Simulation summary

According to r2SCAN shifted to the HSE06 gap, GaIn5S7 in No. 11 has a refractive index at long wavelengths of 2.84, an electronic permittivity of 8.05, a refractive index at 589 nm of 3.18, a birefringence at long wavelengths of 0.047, a birefringence at 589 nm of 0.124 and an onset of direct absorption at 1 per μm of 1.73 eV. According to r2SCAN+rVV10 shifted to the HSE06 gap, LaHP2O7·3H2O in No. 41 has a refractive index at long wavelengths of 1.57, an electronic permittivity of 2.48, a refractive index at 589 nm of 1.58, a birefringence at long wavelengths of 0.025, a birefringence at 589 nm of 0.027 and a Abbe number of 76. At the r2SCAN shifted to the HSE06 gap+SOC level, cotunnite (lead dichloride) in No. 62 shows a refractive index at long wavelengths of 2.23, an electronic permittivity of 4.96, a refractive index at 589 nm of 2.33, a birefringence at long wavelengths of 0.031, a birefringence at 589 nm of 0.035 and a Abbe number of 17. In experiments on it, the refractive index is 2.2 (cotunnite, at 589 nm) and the electronic permittivity is 4.5 (square of refractive index). According to r2SCAN shifted to the HSE06 gap, URbO3Cl in No. 11 has a refractive index at long wavelengths of 1.81, an electronic permittivity of 3.29, a refractive index at 589 nm of 1.86, a birefringence at long wavelengths of 0.090, a birefringence at 589 nm of 0.108 and a Abbe number of 23. According to r2SCAN+U shifted to the HSE06 gap, MnNaCs2F6 in No. 139 has a refractive index at long wavelengths of 1.53, an electronic permittivity of 2.34, a refractive index at 589 nm of 1.54, a birefringence at long wavelengths of 0.048, a birefringence at 589 nm of 0.051 and a Abbe number of 63. According to r2SCAN+rVV10 shifted to the HSE06 gap, Sn2GeTe3 in Pm has a refractive index at long wavelengths of 6.13, an electronic permittivity of 37.5, a refractive index at 589 nm of 4.71, a birefringence at long wavelengths of 0.287, a birefringence at 589 nm of 0.756 and an onset of direct absorption at 1 per μm of 0.55 eV. According to r2SCAN+rVV10 shifted to the HSE06 gap, UBr2F in No. 160 has a refractive index at long wavelengths of 1.95, an electronic permittivity of 3.79, a refractive index at 589 nm of 2.04, a birefringence at long wavelengths of 0.054, a birefringence at 589 nm of 0.119 and an onset of direct absorption at 1 per μm of 2.54 eV. According to r2SCAN shifted to the HSE06 gap, PtSnS in P213 has a refractive index at long wavelengths of 4.08, an electronic permittivity of 16.6, a refractive index at 589 nm of 5.59, an onset of direct absorption at 1 per μm of 1.48 eV, a calculated onset above band gap of 0.34 eV and an onset of direct absorption at 10 per μm of 1.51 eV. According to r2SCAN shifted to the HSE06 gap, SnCuIrHf in No. 216 has a refractive index at long wavelengths of 4.61, an electronic permittivity of 21.3, a refractive index at 589 nm of 6.95, an onset of direct absorption at 1 per μm of 1.43 eV, a calculated onset above band gap of 0.81 eV and an onset of direct absorption at 10 per μm of 1.80 eV. According to r2SCAN+rVV10 shifted to the HSE06 gap, AlBi3S6 in No. 36 has a refractive index at long wavelengths of 3.19, an electronic permittivity of 10.2, a refractive index at 589 nm of 3.73, a birefringence at long wavelengths of 0.065, a birefringence at 589 nm of 0.073 and an onset of direct absorption at 1 per μm of 2.45 eV. At the r2SCAN shifted to the HSE06 gap level, Ru6Bi4O19 in No. 1 shows a refractive index at long wavelengths of 4.02, an electronic permittivity of 16.2, a refractive index at 589 nm of 2.68, a birefringence at long wavelengths of 0.330, a birefringence at 589 nm of 0.194 and an onset of direct absorption at 1 per μm of 0.92 eV. At the r2SCAN shifted to the HSE06 gap level, IrLaLi2H8 in No. 147 shows a refractive index at long wavelengths of 2.23, an electronic permittivity of 4.97, a refractive index at 589 nm of 2.34, a birefringence at long wavelengths of 0.085, a birefringence at 589 nm of 0.075 and a Abbe number of 14. At the r2SCAN shifted to the HSE06 gap level, Tm2DyRb3O6 in No. 12 shows a refractive index at long wavelengths of 1.82, an electronic permittivity of 3.33, a refractive index at 589 nm of 1.85, a birefringence at long wavelengths of 0.058, a birefringence at 589 nm of 0.061 and a Abbe number of 44. According to r2SCAN shifted to the HSE06 gap, K3LaTe2O9 in P63/mmc has a refractive index at long wavelengths of 1.75, an electronic permittivity of 3.07, a refractive index at 589 nm of 1.78, a birefringence at long wavelengths of 0.034, a birefringence at 589 nm of 0.036 and a Abbe number of 45. At the r2SCAN+rVV10 shifted to the HSE06 gap level, C14H16O in No. 2 shows a refractive index at long wavelengths of 1.72, an electronic permittivity of 2.97, a refractive index at 589 nm of 1.76, a birefringence at long wavelengths of 0.248, a birefringence at 589 nm of 0.283 and a Abbe number of 29. According to r2SCAN shifted to the HSE06 gap, RbBiO3 in R-3 has a refractive index at long wavelengths of 1.95, an electronic permittivity of 3.82, a refractive index at 589 nm of 2.06, a birefringence at long wavelengths of 0.064, a birefringence at 589 nm of 0.094 and an onset of direct absorption at 1 per μm of 2.89 eV. At the r2SCAN+rVV10 shifted to the HSE06 gap level, CsAgCaCl4 in P21/m shows a refractive index at long wavelengths of 1.72, an electronic permittivity of 2.95, a refractive index at 589 nm of 1.74, a birefringence at long wavelengths of 0.042, a birefringence at 589 nm of 0.045 and a Abbe number of 42. At the r2SCAN+rVV10 shifted to the HSE06 gap level, NbCu3Te3Se in No. 160 shows a refractive index at long wavelengths of 3.04, an electronic permittivity of 9.25, a refractive index at 589 nm of 3.71, a birefringence at long wavelengths of 0.104, a birefringence at 589 nm of 0.163 and an onset of direct absorption at 1 per μm of 2.23 eV. According to r2SCAN shifted to the HSE06 gap, GeO2 (germanium oxide) in No. 15 has a refractive index at long wavelengths of 1.69, an electronic permittivity of 2.87, a refractive index at 589 nm of 1.71, a birefringence at long wavelengths of 0.009, a birefringence at 589 nm of 0.009 and a Abbe number of 51. Experimentally, GeO2 (P42/mnm) has an electronic permittivity of 4.1 (in the basal plane). Experimentally, GeO2 (amorphous) has a refractive index of 1.607 (at 589 nm). Experimentally, GeO2 (hexagonal, P3121) has a size of the birefringence of 0.04. At the r2SCAN shifted to the HSE06 gap level, RhGaMgO4 in No. 91 shows a refractive index at long wavelengths of 2.11, an electronic permittivity of 4.44, a refractive index at 589 nm of 2.17, a birefringence at long wavelengths of 0.010, a birefringence at 589 nm of 0.015 and a Abbe number of 22. At the r2SCAN shifted to the HSE06 gap level, Rh3GaNa4S8 in No. 166 shows a refractive index at long wavelengths of 2.76, an electronic permittivity of 7.64, a refractive index at 589 nm of 3.09, a birefringence at long wavelengths of 0.413, a birefringence at 589 nm of 0.538 and an onset of direct absorption at 1 per μm of 2.34 eV. According to r2SCAN+rVV10 shifted to the HSE06 gap, IrY6Br10 in No. 2 has a refractive index at long wavelengths of 2.62, an electronic permittivity of 6.87, a refractive index at 589 nm of 2.45, a birefringence at long wavelengths of 0.291, a birefringence at 589 nm of 0.430 and an onset of direct absorption at 1 per μm of 0.58 eV. At the r2SCAN shifted to the HSE06 gap+SOC level, ZnBeTe2 in R3m shows a refractive index at long wavelengths of 2.66, an electronic permittivity of 7.07, a refractive index at 589 nm of 2.85, a birefringence at long wavelengths of 0.030, a birefringence at 589 nm of 0.037 and an onset of direct absorption at 1 per μm of 2.96 eV. According to r2SCAN+rVV10 shifted to the HSE06 gap, RbZnInBr4 in P21/m has a refractive index at long wavelengths of 1.94, an electronic permittivity of 3.76, a refractive index at 589 nm of 2.01, a birefringence at long wavelengths of 0.056, a birefringence at 589 nm of 0.068 and a Abbe number of 19.